Simulation summary

Crystal  Symmetry  Case  measured  Method  Remark  Result
Al8SbAs7  F-43m  electrons  -  HSE06 + SOC  -  S (300 K, doping 1e+18 cm⁻³) -323 μV K⁻¹; S (300 K, doping 1e+19 cm⁻³) -145 μV K⁻¹; S (300 K, doping 1e+20 cm⁻³) -48 μV K⁻¹
wolframite-type MgMoO4  -  P = 6 GPa  MgMoO4 (C2/m) at ambient pressure: refractive index = 1.84 (powder, at 589 nm, greatest principal value, grain immersion in white light)  r2SCAN+D3(BJ)  -  lowest ω_opt(Γ) (< 0 if imaginary) 128.7 1/cm; orientationally averaged electronic relative permittivity εr,∞ 4.579; long-wavelength index of refraction (isotropic average) 2.140
kiddcreekite (Cu6SnWS8)  -  point defect Sb_Sn  -  r2SCAN with HSE06 band edges  -  ε(+/0) − Ev 0.98 eV; Ec − ε(+/0) 0.62 eV; ε(0/−) − Ev 1.42 eV; Ec − ε(0/−) 0.19 eV
BaV3O8  P21/m  -  -  r2SCAN+U  -  vibrational free energy at 50 K 71 meV/atom; vibrational free energy at 100 K 69 meV/atom; vibrational free energy at 200 K 58 meV/atom; vibrational free energy at 298 K 39 meV/atom; vibrational free energy at 600 K -53 meV/atom; vibrational free energy at 1000 K -229 meV/atom
TlCaCl3  Cmcm  -  TlCaCl3 (phase not stated): density = 3.77 g/cm³  r2SCAN+rVV10  -  ΔE_hull 0.0 meV/atom; cohesive energy (E_coh) 3.89 eV/atom; theoretical density 4.22 g cm⁻³; E_form (SOC) -2.154 eV/atom
Hf2Pd2Au2InAl  P-4m2  -  -  r²SCAN  metallic, and in good metals electrons carry most of the heat  K/μ 5.47; longitudinal sound velocity vL 3.87 km s⁻¹; shear sound velocity 1.48 km s⁻¹; vm 1.68 km s⁻¹; Debye temp. 192 K; minimum lattice contribution to the thermal conductivity 0.56 W/mK
CaFeO2  P-421m  -  -  r2SCAN+U and HSE06  -  band center of the strongest IR absorption 328 1/cm; intensity of the strongest infrared line 1351 km/mol; IR intensity summed over all modes 2721 km/mol; max. polar LO freq. 666 1/cm
CdPo  F-43m  -  -  HSE06  without spin-orbit coupling  calculated VBM–CBM gap 0.18 eV